Calculated properties

formula; space group; system; theory; cell volume per atom [Å³ per atom]; experimental value
yavapaiite-type BaGe(PO4)2; -; -; HSE06; 13.2; volume 12.95 Å³/atom (293 K, diffraction)
B1 Ca2 Ir2; C2/c, monoclinic; -; r²SCAN; 18.0; -
potassium tribromide (KBr3); C2/c, monoclinic; -; r²SCAN+rVV10; 34.7; -
WS2; P63/mmc; -; PBE+D3(BJ); 17.4; volume 17.68 Å³/atom (diffraction)
LiMnVO5; R32; -; r²SCAN+U; 11.5; -
zincblende gallium phosphide; F-43m, cubic; biaxial ε∥ = -1.2%, (001) plane; PET-OMAD-S (machine-learned potential); 19.8; unstrained GaP (F-43m): volume 20.24 Å³/atom (diffraction)
gamma-copper(I) bromide; -; -; rev-vdW-DF2; 22.9; volume 23.03 Å³/atom (diffraction)
Ag1 Cs3 Te1; Cmc2_1, orthorhombic; -; PBE; 59.1; -
titanium (Ti); Fm-3m, cubic; -; r²SCAN; 17.4; Ti (P63/mmc): volume 17.66 Å³/atom (diffraction)
Br2 Cd1 S1 Sn1; Cmcm, orthorhombic; -; r²SCAN+rVV10; 27.1; -
barium imide (BaNH); P4/nmm, tetragonal; -; r²SCAN+rVV10; 15.3; -
Al2AsHTe; P3m1; -; PBEsol; 23.8; -
B3 beryllium sulfide; -; -; PBEsol; 14.1; -
germanium carbide (GeC); R-3m, rhombohedral; biaxial ε∥ = -2.4%, (0001) plane; MACE-MPA-0 (machine-learned potential); 12.4; -
LaAl2Si2; P-3m1; -; PBEsol; 21.2; -
copper(II) chromate (CuCrO4); P4/nmm, tetragonal; -; r²SCAN+U; 15.8; -
body-centered cubic molybdenum; -; -; r²SCAN; 15.6; volume 15.57 Å³/atom (diffraction)
fluorite-type AuGa2; -; -; MACE-MPA-0 (machine-learned potential); 19.9; volume 18.57 Å³/atom (diffraction)
Mg4 Nb2 O9; P-3c1, trigonal; -; HSE06; 10.7; volume 10.79 Å³/atom (diffraction)
akimotoite (magnesium metasilicate); R-3, rhombohedral; -; HSE06; 8.7; volume 8.75 Å³/atom (diffraction)
As1 Mn4 P3; P-6m2, hexagonal; -; r²SCAN; 15.5; -
rocksalt scandium phosphide; -; -; PBEsol; 18.1; volume 18.74 Å³/atom (diffraction)
Pd1 S2 Ta4; I4/mmm, tetragonal; -; r²SCAN+rVV10; 16.3; -
Ga3 Ni2; P-3m1, trigonal; -; PBEsol; 13.5; volume 13.89 Å³/atom (diffraction)
Cu3 Ni1; Pmmm, orthorhombic; -; PBEsol; 11.0; -
α-molybdenum diboride; P6/mmm, hexagonal; -; r²SCAN; 8.7; volume 8.36 Å³/atom (diffraction)
γ-titanium aluminide; -; biaxial ε∥ = -3%, (001) plane; r²SCAN; 15.6; -
Rb5NaSe3; Amm2; -; r²SCAN+rVV10; 34.8; -
As1 K1 P2 Zn4; R-3m, rhombohedral; -; PBEsol; 20.1; -
K1 O6 W2; P4/m, tetragonal; -; r²SCAN; 12.9; -
Ac1 Se2 Tl1; P6_3/mmc, hexagonal; -; r²SCAN; 34.7; -
In1 N3 Sc1 Y1; I4mm, tetragonal; -; r²SCAN; 13.0; -